PET-OMat-S (machine-learned potential) gives NiTe2 in Pnnm a volume of 22.7 Å³/atom. In experiments on NiTe2 (P-3m1), the volume is 22.94 Å³/atom (diffraction).

HSE gives YWN2 in Pnma a theoretical band gap of 0.00 eV.